## CsNiTlAs₂ (Cmcm)
r²SCAN results
optical permittivity ε_opt: 13.91

## Li₂Pt₂Sn (P3m1)
r²SCAN results
fraction of incident solar radiation absorbed by a flat surface: 38 %
localized surface plasmon resonance quality factor −ε_1/ε_2 at 633 nm: 0.40
reflectivity R(λ = 633 nm): 66 %
visible light transmittance of a film 10 nm thick: 23 %
reflectance difference between polarizations at 633 nm: 9 points
plasma frequency anisotropy ω_p,mid/ω_p,max along the principal axes: 0.99

## TaMoN2 (P-6m2)
PBEsol results
remark: doubtful
bulk resistivity at room temperature: 33.8 μΩ·cm

## CaBeC (P-6m2)
r²SCAN results
net magnetic moment μ: 0.00 μ_B/atom

## rock-salt ZrC
PBE results
average volume per atom: 13.0 Å³ per atom
measured: volume 12.98 Å³/atom (298 K, diffraction)

## Na₂Be₄CP₂ (I4/mmm)
r2SCAN+rVV10 results
ΔH_f: -0.27 eV atom⁻¹

## MgIrH (P4/mmm)
a learned potential, on a structure that the potential relaxed and DFT didn't results
MLIP-relaxed volume (no DFT relaxation): 10.79 Å³ per atom
ΔE_f with both energy and relaxation from an ML potential instead of DFT: -0.246 eV atom⁻¹
MLIP energy above competing phases (MLIP-relaxed structure, no DFT relaxation): 98 meV atom⁻¹

## CaZn₅ (P6/mmm)
PET-OMAD-S (machine-learned potential) results
ΔH_f: -0.25 eV atom⁻¹
measured: formation enthalpy -33 kcal/mol (hexagonal, 298 K)

## YZr₂S₄ (C2/m)
r²SCAN results
volumetric mass density: 4.48 g cm⁻³
decomposition energy ΔE_d (compound minus competing phases): 62 meV atom⁻¹
cohesive energy: 5.90 eV atom⁻¹
DOS at E_F: 0.50 per eV per atom

## Ra₂LaI₂Br₅ (P2₁/m), gap: HSE06
the Bethe-Salpeter equation (on r2SCAN's bands) results
BSE-calculated electron–hole binding energy of the lowest-lying spin-singlet exciton: 1.020 eV
energy spacing from the lowest singlet exciton (S_1) to the first nondark one: 13 meV
singlet–triplet exchange splitting of the lowest exciton: 26.1 meV

## ordered Ge₁.₅Si₁.₅N₄ (C2), +0.8% uniaxial strain along [001]
HSE03 results
calculated bandgap energy: 4.24 eV

## B1 CaS, +0.8% biaxial strain in the (001) plane
GLLB-SC results
calculated minimum direct band gap: 5.365 eV
measured: unstrained CaS (Fm-3m): smallest direct gap 5.3 eV

## ZrVFe4Sn2 (P4/mmm)
LDA results
volumetric mass density: 9.37 g cm⁻³
DOS at E_F: 0.52 per eV per atom

## AgNO₃ (R3c)
r²SCAN results
calculated min. direct gap: 2.39 eV

## TiSiO₄ (P2), -3% uniaxial strain along [001]
r2SCAN+D3(BJ) results
strain energy: 1.868 meV atom⁻¹
axial stress under uniaxial loading (tensile positive): -1.255 GPa

## Cu₂ZrCl₆ (R3̄)
r2SCAN+D4 results
ΔH_f: -1.46 eV atom⁻¹

## AuGa₂ (Fm3̄m)
PBEsol results
average volume per atom: 18.7 Å³ per atom
measured: volume 18.57 Å³/atom (diffraction)

## Cs₂PtI₄ (P4₂/mnm)
r2SCAN+rVV10 results
average volume per atom: 48.3 Å³ per atom

## ordered Mg₁.₅Hg₀.₅Pd (P4/mmm)
r²SCAN results
bandwidth of hyperbolic dispersion: 0.00 eV
C* value in CIELAB colour space: 4
perceptual lightness L*: 91
redness (a*): -2
CIE 1976 colour parameter b*: 4
minimum plasma energy over polarizations: 6.64 eV

## BiVO₄ (C2)
PBE results
volumetric mass density: 2.69 g cm⁻³
decomposition energy ΔE_d (compound minus competing phases): 144 meV atom⁻¹
cohesive energy: 5.24 eV atom⁻¹
measured: BiVO4 (pucherite, Pbcn): density 6.63 g/cm³ (calculated from unit cell, X-ray)

## AlCu (P4/nmm)
PBEsol results
lowest ω_opt(Γ) (< 0 if imaginary): 143.5 1/cm

## BaTi₂O₅ (Pnma)
r2SCAN+rVV10 results
volumetric mass density: 4.78 g cm⁻³
decomposition energy ΔE_d (compound minus competing phases): 13 meV atom⁻¹
cohesive energy: 6.73 eV atom⁻¹
measured: BaTi2O5 (monoclinic, C2): density 5.2 g/cm³ (single crystal)

## LaPdP (P6₃/mmc)
PBE results
volumetric mass density: 7.20 g cm⁻³
decomposition energy ΔE_d (compound minus competing phases): -105 meV atom⁻¹
cohesive energy: 5.13 eV atom⁻¹
DOS at E_F: 0.20 per eV per atom

## CuZnMnVSe₄ (I4̄)
r2SCAN+rVV10 results
average volume per atom: 22.7 Å³ per atom

## KRuF₆ (R3̄)
r²SCAN results
ΔH_f: -2.38 eV atom⁻¹

## LiCaNiSi (Cmcm)
a learned potential, on a structure that the potential relaxed and DFT didn't results
MLIP-relaxed volume (no DFT relaxation): 19.38 Å³ per atom
ΔE_f with both energy and relaxation from an ML potential instead of DFT: -0.367 eV atom⁻¹
MLIP energy above competing phases (MLIP-relaxed structure, no DFT relaxation): 74 meV atom⁻¹

## rock-salt RbI (Fm3̄m), at 2 GPa
LDA results
remark: doubtful
isotropically averaged linear thermal expansion coefficient (TEC) at 300 K: 17.98 10⁻⁶/K
Grüneisen γ(300 K): 1.300
measured: RbI (NaCl structure, Fm-3m) at ambient pressure: Grüneisen parameter 1.51 (298 K, thermal expansion data); RbI (rocksalt, Fm-3m) at ambient pressure: linear thermal expansion coefficient 39 10⁻⁶/K (293 K)

## PbCr₂S₄ (P2/m)
r2SCAN+rVV10 results
maximum atomic magnetic moment μ_max: 2.79 μB
spontaneous magnetization: 0.48 T
energy advantage of parallel spin alignment over the best alternative arrangement: 6.2 meV per magnetic atom

## CaMgCd (Pnma)
r²SCAN results
fraction of incident solar radiation absorbed by a flat surface: 23 %
localized surface plasmon resonance quality factor −ε_1/ε_2 at 350 nm: 1.22
reflectivity R(λ = 350 nm): 59 %
visible light transmittance of a film 10 nm thick: 40 %
reflectance difference between polarizations at 350 nm: 17 points

## CdI2-type GeI₂ (P3̄m1)
r2SCAN+D4 results
volumetric mass density: 4.99 g cm⁻³
decomposition energy ΔE_d (compound minus competing phases): -27 meV atom⁻¹

## In3BP4 (P-43m)
PBEsol results
remark: doubtful
m_h* (harmonic average over directions): 0.465 mₑ

## Co₃PtSi₄ (R3)
PET-OMat-S (machine-learned potential) results
ΔH_f: -0.52 eV atom⁻¹